Simulation summary

crystal & symmetry & case & theory & remark & maximum zone-center phonon frequency (no LO-TO splitting) [cm⁻¹] & lab value \\
\hline
orthorhombic Cd4Te3Se & Pmm2 & - & r2SCAN+rVV10 & without LO-TO splitting & 178 & - \\
RuPd2NiGe2 & P-4m2 & +0.5% uniaxial strain along [001] & PET-OMat-S (machine-learned potential) & without LO-TO splitting & 271 & - \\
cubic LaMn3O4 & Pm-3n & - & SevenNet-0 (machine-learned potential) & without LO-TO splitting & 371 & - \\
BiSbTe3 & P2/m & at 0.5 GPa & r2SCAN+D3(BJ) & without LO-TO splitting & 163 & BiSbTe3 (alloy, R-3m) at ambient pressure: highest zone-centre phonon = 155.5 cm⁻¹ (Raman) \\